Computed values

| crystal | symmetry | system | functional | longitudinal sound speed in the polycrystalline material [km s⁻¹] | transverse sound velocity v_t of the polycrystalline aggregate [km s⁻¹] | Debye temperature from elastic wave velocities [K] | observed |
|---|---|---|---|---|---|---|---|
| Pd3Se4 | Fd-3m | - | PET-OMat-S (machine-learned potential) | 3.939 | 1.640 | 199.0 | - |
| PdPt2Se3Te3 | R3 | - | PBEsol | 3.525 | 1.929 | 229.4 | - |
| Hf2N4VZr | Pmmm | keeping the Hf2ZrTiN4 lattice | PBEsol | 6.635 | 3.844 | 570.6 | - |
| In5O8Sr | F-43m | - | MACE-MPA-0 (machine-learned potential) | 5.063 | 2.326 | 314.0 | - |
| CdGa4MgO8 | F-43m | - | PET-MAD-S 1.6 (machine-learned potential) | 6.676 | 3.292 | 496.0 | - |
| cubic HfO2 | Fm-3m | - | PET-OMat-S (machine-learned potential) | 6.126 | 3.293 | 494.2 | HfO2 (P21/c): Debye temperature = 484 K (polycrystal, from elastic constants, from sonic-resonance elastic moduli) |
| BeF6NaRb2 | Fm-3m | - | PET-MAD-S 1.6 (machine-learned potential) | 4.377 | 2.264 | 317.1 | - |
| NbTa2W5 | Amm2 | - | PBEsol | 4.975 | 2.589 | 340.4 | - |